With r2SCAN meta-GGA, we obtain for Ag3Ge2Sr (C2/m) an average partial charge on strontium by Bader partitioning of 1.41 e, an average partial charge on silver by Bader partitioning of -0.17 e and an average partial charge on germanium by Bader partitioning of -0.45 e. Calculations on CaCo4Ga4Sr (P2/c) ((2,2) superlattice) with HSE06 hybrid DFT yield a volume per atom of 17.5 Å3/atom. Calculations on Li4Sr2CaSi2N6 (Cm) with r²SCAN+U ΔSCF, scaled to measurement yield an estimated energy of the first Ce³⁺ 4f–5d absorption band of 1.78 eV. Calculations on the complex formed by substitutional phosphorus on the selenium site and a tungsten-site vacancy (P_Se–V_W) in 2H-tungsten(IV) selenide (P6_3/mmc) with r2SCAN meta-GGA (remark: P_Se–v_W(-3) may not be converged; P_Se–v_W can rearrange into a lower defect) yield a trap level E_t − E_v (2-/3-) of 1.18 eV. Calculations on MgNiGe2O6 (C2/c) with r²SCAN+U yield an electron density-of-states effective mass of 0.37 m0, an effective density of states in the conduction band at 300 K of 5.7e+18 per cm³, an energy distance to the next-lowest conduction band with the same spin orientation of 1.14 eV, a hole eff. mass of 4.4 m0, a hole DOS mass m_dh of 4.7 m0 and a valence band effective density of states N_v at 300 K of 2.5e+20 per cm³. With r2SCAN meta-GGA, we obtain for BCoCr (Fmmm) a shortest B–B distance of 2.09 Å, a Co–B nearest-neighbor distance of 2.14 Å and a Cr–B nearest-neighbor distance of 2.22 Å. Calculations on C14H18O7 (P2_1) with r²SCAN+rVV10 yield a volume per atom of 8.7 Å3/atom. With r2SCAN meta-GGA, we obtain for tetragonal CsN3 (I4/mcm) a bulk modulus of 18 GPa. When it is measured, the bulk modulus is 18 GPa (powder, 295 K, synchrotron XRD in a diamond anvil cell). With r2SCAN meta-GGA, we obtain for YNiGe3 (I4mm) an ω_p of 4.76 eV, an rms Fermi velocity ⟨v_F²⟩^(1/2) of 9.02 ×10⁵ m/s, a figure of merit ρ_0λ of 20.1 ×10⁻¹⁶ Ω m², a minimum plasma energy ħω_p of 2.59 eV, a Drude plasma energy (maximum over directions) of 5.54 eV and a resistivity scaling figure of merit ρλ for the best axis of 15.2 ×10⁻¹⁶ Ω m². With HSE06 hybrid DFT, we obtain for AsRb3S2SeTe (P2_1/c) a theoretical smallest valence-to-conduction band separation at the same k-point of 2.57 eV, a mass density of 3.26 g/cm^3 and a formation energy with respect to competing phases of 26 meV per atom. With r2SCAN meta-GGA, we obtain for Sc4S (R-3m) (at 1 GPa) a volume per atom of 22.5 Å3/atom. Calculations on interstitial oxygen (O_i) in Ge3O8Sr2 (C2/m) with r²SCAN with HSE06 band edges yield a number of unpaired electrons in the +2 charge state of 0.00, a number of unpaired electrons in the +1 charge state of 1, a number of unpaired electrons in the 0 charge state of 0.00 and a number of unpaired electrons in the -2 charge state of 0.00. Calculations on chalcopyrite zinc tin diphosphide (I-42d) with r2SCAN meta-GGA (remark: signs depend on the cell's orientation) yield an electro-optical coefficient r63 of -2.54 pm/V and an electro-optical coefficient r41 of -2.46 pm/V. Calculations on GaInSe2Te2Zn (C2) with HSE06+SOC yield an intrinsic carrier conc. (T = 900 K) of 1.3e+15 per cm³. With DFT (PBEsol), we obtain for LaAgOSe (P4/nmm) (+2% uniaxial strain along [001], other dimensions held) a frequency of the lowest Γ-point optical mode (negative values denote imaginary frequencies) of 41.65 cm^-1. With r2SCAN meta-GGA, we obtain for CuPt2Zn (Cmmm) a Pt–Cu nearest-neighbor distance of 2.64 Å and a Pt–Zn nearest-neighbor distance of 2.64 Å. Calculations on L12 GeMn3 (Pm-3m) with PET-OMat-S (machine-learned potential) yield a frequency of the lowest Γ-point optical mode (negative values denote imaginary frequencies) of 199.9 cm^-1. With r2SCAN meta-GGA, we obtain for BaLa8Ir5 (C2/m) a V_zz at the Ba nucleus of -3.97 ×10²¹ V/m², a magnitude of C_Q(Ba) of 22.6 MHz and a position of the highest-frequency peak in the barium NQR spectrum of 11.5 MHz. With r²SCAN+rVV10, we obtain for WMo3Te2Se2S4 (P3m1) a volume per atom of 20.4 Å3/atom. With r2SCAN meta-GGA, we obtain for Fe3W (P4/mmm) a W-5d N(E_F) per eV per W atom of 0.64 and a Fe-3d N(E_F) per eV per Fe atom of 0.37. Calculations on Fm-3m KI(100) on I-42d CuAlS2(103) with r²SCAN+rVV10 yield a work of separation (WoS) of 0.43 J m-2, a shortest film–substrate distance of 2.64 Å and an interface dipole of -2.21 eV. Calculations on substitutional fluorine on the oxygen site (F_O) (site 1 of 2) in O5Rb4Rh (I4) (1 of 15 replaced) with r2SCAN meta-GGA yield an a of 8.291 Å, a c-axis lattice parameter of 5.686 Å, an average distance from the dopant atom to the nearest neighboring atom of 2.203 Å and a relative variation of the volume per atom of -1.216 %. Calculations on FeMn2Zn (P4mm) with r2SCAN meta-GGA yield a mean Bader basin volume V_Bader of Mn of 13.4 Å³, a mean Bader basin volume V_Bader of Fe of 13.4 Å³ and a mean Bader basin volume V_Bader of Zn of 14.1 Å³. Calculations on Ag2O(SeO4) (Pnnm) with HSE06 hybrid DFT yield a theoretical band gap of 1.29 eV. Calculations on La4Pd3Ga (Pmm2) with r2SCAN meta-GGA yield a 450 nm reflectance of 45 %, a 550 nm reflectance of 51 %, a 633 nm reflectance of 52 % and a 650 nm reflectance of 53 %. Calculations on BF3OSr (P2_1/c) with r2SCAN meta-GGA yield an electron–LO-phonon coupling constant α_e of 4.50, an E_b (electron polaron) of 221 meV, a m*_pol (electron) of 1.7 m0 and an average longitudinal optical (LO) phonon energy of 46 meV. Calculations on zinc monoxide (P6_3/mmc) with HSE06 hybrid DFT yield a theoretical smallest valence-to-conduction band separation at the same k-point of 2.23 eV. When ZnO (wurtzite, P63mc) is measured, the band gap is 3.37 eV. Calculations on Ir5SrZn7 (Imm2) with r2SCAN meta-GGA yield an ε″ (interband, 3 eV) of 11 and an ε″ (interband, 5 eV) of 7.1. With r²SCAN+rVV10, we obtain for Ba2CaSe4Sr (P2/m) a C44 of 36.0 GPa, a C55 of 36.2 GPa, a C66 of 26.8 GPa, a C15 of -11.2 GPa, a C25 of 11.1 GPa and a C35 of 0.1 GPa. Calculations on C6H3Cl3 (C2/c) (under biaxial strain of -1.6% in the (001) plane) with HSE06+D3 yield a longest H–X distance (X = first-shell neighbor) of 1.082 Å and an out-of-plane strain ε_⊥ for the (001) orientation of 1.620 %. Calculations on Nb3Ta4Zn (P4/mmm) with r2SCAN meta-GGA yield a Ta-5d N(E_F) per eV per Ta atom of 1.01, a Nb-4d N(E_F) per eV per Nb atom of 1.13 and a Zn-3d N(E_F) per eV per Zn atom of 0.028. Calculations on GaGe2Nb5 (I4/mcm) with r2SCAN meta-GGA yield a 450 nm reflectance of 51 %, a 550 nm reflectance of 53 %, a 633 nm reflectance of 54 % and a 650 nm reflectance of 55 %.